Computed values

Calculations on alpha-NaOH (Cmcm) with r²SCAN (remark: without LO-TO splitting) yield a top optical phonon of 3771 cm⁻¹.
With PBE, we obtain for KNb4O6 (P4/mmm) a shear modulus of 99 GPa and a Young's modulus of 252 GPa.
Calculations on LiNi2FeO4 (P2/c) with r2SCAN+U yield a density of 5.60 g/cm³ and an energy above competing phases of 5 meV/atom.
With PBEsol, we obtain for TiReTc (Cmcm) a net moment of 0.00 μB per atom.
With r²SCAN, we obtain for CsCuF5 (P4/mmm) a net moment of 0.00 μB per atom.
With PBEsol, we obtain for Ba3Al2Si2 (Immm) a volume of 30.2 Å³ per atom. Measurements on it find a volume of 29.86 Å³/atom (diffraction).
Calculations on CaCdMg10 (P6/mmm) with PET-OMAD-S (machine-learned potential) yield a lowest optical phonon at the zone centre (negative if imaginary) of -100.1 cm⁻¹.
With r²SCAN, we obtain for LiZrPtZn (F-43m) a largest atomic moment of 0.29 μB, a magnetisation of 0.17 T, a size of the spin polarisation at Fermi level of 53 % and a lead of parallel spins over the best other order of 29.2 meV per magnetic atom.
With PBEsol+D3, we obtain for zincblende zinc monosulfide (F-43m) (at 3 GPa) a volume of 18.5 Å³ per atom. In experiments on ZnS (F-43m) at ambient pressure, the volume is 19.09 Å³/atom (diffraction).
Calculations on CaAu2Ge2 (I4/mmm) with r²SCAN yield a width of the hyperbolic range of photon energy of 0.00 eV, a chroma C* of 9, a lightness L* of 73, a redness a* of -1, a yellowness b* of -9 and a least plasma energy over polarisations of 5.24 eV.
With PBE, we obtain for LiEuP (P63/mmc) a net moment of 2.33 μB per atom.
With r2SCAN+rVV10, we obtain for Rb2ZnTe2 (Pmmn) a lowest optical vibration at Γ of 32 cm⁻¹ and a highest vibration at Γ, with the longitudinal shift of 241 cm⁻¹.